Simulation summary

* CdCN3H6Br3 in C2/c: r2SCAN+rVV10 bulk modulus 16 GPa
* C26H18N4 in P-1: r2SCAN+rVV10 elastic constant (C44) 3.9 GPa, elastic constant (C55) 3.3 GPa, elastic constant (C66) 8.0 GPa, elastic constant (C14) -0.6 GPa, elastic constant (C15) -0.2 GPa, elastic constant (C16) 0.4 GPa
* HfNb<sub>2</sub>Si in Cmcm, no. 63: r²SCAN interband ε2 (0.5 eV) 45, interband ε2 (0.75 eV) 40, interband ε2 (1 eV) 39, interband ε2 (1.25 eV) 30, interband ε2 (1.5 eV) 29, interband ε2 (2 eV) 23
* RbCdAsF<sub>6</sub> in P312, no. 149: HSE06 calculated band gap 5.62 eV
* Y<sub>3</sub>Rh in Cmcm, no. 63: r²SCAN resistivity times mean free path along worst axis 34.3 ×10⁻¹⁶ Ω m², spin polarisation of current 9 %
* VMoF6 in R-3: r²SCAN (remark: doubtful) hole mass (harmonic mean over directions) 5.916 m_e
* MgV<sub>2</sub>Se<sub>4</sub> in C2/m, no. 12: r²SCAN gap slope with pressure 3.0 meV/GPa, calculated gap slope with log volume -0.19 eV, calculated least direct gap slope with log volume -0.39 eV, log moment slope with log volume 0.30, hydrostatic bulk modulus 63.7 GPa
* ScAs(100) (Fm-3m) contact on KPrS<sub>2</sub>(10-14) (R-3m): r2SCAN+rVV10 with HSE06 band edges (remark: this method failed a lab check: a barrier's change between two metals on one substrate; 4f levels left out) electron barrier 1.21 eV, hole barrier 1.87 eV
* MoO<sub>2</sub>I<sub>2</sub> in C2/c, no. 15: rVV10 lowest optical phonon at the zone centre (negative if imaginary) 40.19 cm⁻¹
* CaBiO(CO<sub>3</sub>)F in Pca2<sub>1</sub>, no. 29: a hybrid's calculation of manganese's light (HSE06 ΔSCF on r2SCAN+U's structure, scaled to measurement) energy of Mn²⁺'s emission 2.28 eV
* AgCu<sub>2</sub>TaS<sub>4</sub> in P-42m, no. 111: r2SCAN+rVV10 net moment 0.00 μB per atom
* Ba<sub>3</sub>CdTe<sub>2</sub>O<sub>9</sub> in P-3m1, no. 164: r²SCAN field gradient Vzz (Cd) 0.56 ×10²¹ V/m², field gradient's asymmetry (Cd) 0.00, field gradient Vzz (Te) -10.9 ×10²¹ V/m², field gradient's asymmetry (Te) 0.00
* VPtS<sub>3</sub>Te in P3m1, no. 156: r2SCAN+rVV10 density of states within about 0.2 eV of the Fermi level 0.337 states/eV per atom, spin polarisation near the Fermi level 77.87 %, largest spin moment on one atom 1.455 μB
* amorphous Zr72Si21Al7 oxide: r2SCAN+rVV10 (remark: a learned potential made the glass) harmonic heat capacity (500 K) 0.611 J/(g K), harmonic heat capacity (600 K) 0.636 J/(g K)
* ZrSnPtS<sub>6</sub> in P3m1, no. 156, +2.25% shear, axes [1-100] and [0001]: PET-OMAD-S+D3(BJ) (machine-learned potential) (remark: doubtful: it relaxed to a cell whose proportions differ from the given one's by over 8%) energy relative to the unstrained cell 0.686 meV/atom, shear stress 0.484 GPa
* CdC<sub>6</sub>O<sub>4</sub>Cl<sub>2</sub>·3H<sub>2</sub>O in C2/c, no. 15: HSE06 calculated band gap 2.11 eV